CoTaTe2 (space group P21/c)
functional: r2SCAN+rVV10
volume: 22.8 Å³ per atom
experimental value: volume = 22.21 Å³/atom (298 K, diffraction)

KLuBeF6 (space group P21/m)
functional: r2SCAN meta-GGA
volume: 12.7 Å³ per atom

YMg2Pt9 (space group R-3m)
functional: r2SCAN meta-GGA
volume: 17.6 Å³ per atom

KCu2Cl4F (space group P21/c)
functional: r2SCAN meta-GGA
volume: 22.6 Å³ per atom

La2RhPd3Ga4 (space group P-4m2)
functional: r2SCAN meta-GGA
volume: 19.3 Å³ per atom

Er2Zn(SO4)2(TeO3)2 (space group P-1)
functional: r2SCAN meta-GGA
volume: 13.3 Å³ per atom

Ag8Cd (space group I4/mmm)
functional: GFN1-xTB (tight binding)
volume: 18.8 Å³ per atom

Ca3AlAs3 (space group Cmce)
functional: r2SCAN meta-GGA
volume: 25.2 Å³ per atom

Ga4As3Bi (space group P-43m)
functional: DFT (PBEsol)
volume: 24.8 Å³ per atom

Rb2PuBr6 (space group Fm-3m)
functional: r2SCAN+U
volume: 36.8 Å³ per atom

CoRu5Sn6 (space group C2/m), (001) biaxial strain, ε = -2.4%
functional: DFT (PBEsol)
volume: 18.6 Å³ per atom

NiAs-type titanium monoarsenide
functional: r2SCAN meta-GGA
volume: 17.6 Å³ per atom

ordered Mn8Si0.5Ge0.5 (space group C2/m)
functional: HSEsol
volume: 10.3 Å³ per atom

ordered RuSb1.5P0.5 (space group Pm)
functional: r2SCAN meta-GGA
volume: 19.8 Å³ per atom

CuAu-type copper indium selenide
functional: DFT (PBEsol)
volume: 24.1 Å³ per atom
experimental value: CuInSe2 (I-42d): volume = 24.29 Å³/atom (diffraction)

cubic germanium monotelluride, at 4 GPa
functional: optB86b-vdW
volume: 25.2 Å³ per atom
experimental value: GeTe (Fm-3m) at ambient pressure: volume = 26.81 Å³/atom (diffraction)

InGa3P2Sb2 (space group Pm), -4.5% uniaxial strain along [100]
functional: DFT (PBEsol)
volume: 24.6 Å³ per atom

Ti4W (space group P21/m)
functional: DFT (PBEsol)
volume: 16.2 Å³ per atom

mitrofanovite Pt3Te4
functional: r2SCAN+rVV10
volume: 23.8 Å³ per atom
experimental value: volume = 23.21 Å³/atom (diffraction)

Ba3GeSe5 (space group Pnma)
functional: r2SCAN+rVV10
volume: 30.8 Å³ per atom

Nb2AuB2 (space group Cmmm)
functional: DFT (PBEsol)
volume: 12.5 Å³ per atom

Lu3TeS2 (space group P-3m1)
functional: HSE06 hybrid DFT
volume: 21.9 Å³ per atom

RbWBr6 (space group C2/c)
functional: r2SCAN+U+rVV10
volume: 30.9 Å³ per atom

ordered Mg0.125Hg0.875S0.5Se0.5 (space group P3m1), (11-20) biaxial strain, ε = +2.4%
functional: DFT (PBEsol)
volume: 27.5 Å³ per atom